rock-salt LaP [Fm-3m] was studied in DFT-PBEsol, where its speed of sound (longitudinal, polycrystalline) equals 5.140 km/s, its vt (polycrystal) equals 2.962 km/s and its θD from the mean sound velocity equals 327.5 K.

Within PET-OMAD-S (machine-learned potential), half-Heusler LiAlGe is found to have a speed of sound (longitudinal, polycrystalline) of 5.924 km/s, a vt (polycrystal) of 3.623 km/s and a θD from the mean sound velocity of 457.8 K.

Al2AsP [P-4m2] was studied in DFT-PBEsol, where its speed of sound (longitudinal, polycrystalline) equals 6.663 km/s, its vt (polycrystal) equals 3.724 km/s and its θD from the mean sound velocity equals 442.8 K.

As measured, Mo (Im-3m) at ambient pressure has a longitudinal speed of sound of 6.25 km/s (polycrystal, 295 K) and a transverse speed of sound of 3505 m/s, or 3.505 km/s (293 K). As measured, Mo (bcc, Im-3m) at ambient pressure has a Debye temperature of 380 K (298 K). molybdenum (Mo) (at a pressure of 7.5 GPa) was studied in PET-OMAD-S (machine-learned potential), where its speed of sound (longitudinal, polycrystalline) equals 6.284 km/s, its vt (polycrystal) equals 3.062 km/s and its θD from the mean sound velocity equals 416.0 K.

In experiments on Nb0.25Ta0.75 (alloy, Im-3m), the Debye temperature is 260 K. Ta3Nb [Fm-3m] was studied in DFT-PBEsol, where its speed of sound (longitudinal, polycrystalline) equals 4.368 km/s, its vt (polycrystal) equals 2.029 km/s and its θD from the mean sound velocity equals 261.5 K.

Al4AsN3 [P-43m] was studied in DFT-PBEsol, where its speed of sound (longitudinal, polycrystalline) equals 8.160 km/s, its vt (polycrystal) equals 4.381 km/s and its θD from the mean sound velocity equals 619.1 K.

GaBNP [P3m1] ((0001) biaxial strain, ε = +1.2%) was studied in DFT-PBEsol, where its speed of sound (longitudinal, polycrystalline) equals 8.406 km/s, its vt (polycrystal) equals 5.155 km/s and its θD from the mean sound velocity equals 740.7 K.

In experiments on HgSe (F-43m) at ambient pressure, the Debye temperature is 151 K. Within DFT-PBEsol, zinc-blende mercury selenide (at a pressure of 8 GPa) is found to have a speed of sound (longitudinal, polycrystalline) of 3.314 km/s, a vt (polycrystal) of 0.896 km/s and a θD from the mean sound velocity of 103.0 K.